The electron affinity of manganese (Mn) is not positive, as its atom forms no stable anion.

What is the electron affinity of europium (Eu)? It is 11 kJ/mol.

Tables give the electron affinity of palladium (Pd) as 54 kJ/mol.

For hafnium (Hf), the electron affinity is 17 kJ/mol.

Tungsten (W)'s electron affinity is 79 kJ/mol.

The element ruthenium (Ru) has an electron affinity of 101 kJ/mol.

For thallium (Tl), the electron affinity is 31 kJ/mol.

In the gas phase, carbon (C) has an electron affinity of 122 kJ/mol as a free atom.

The electron affinity of cadmium (Cd) is not positive, as its atom forms no stable anion.

In the gas phase, tantalum (Ta) has an electron affinity of 32 kJ/mol as a free atom.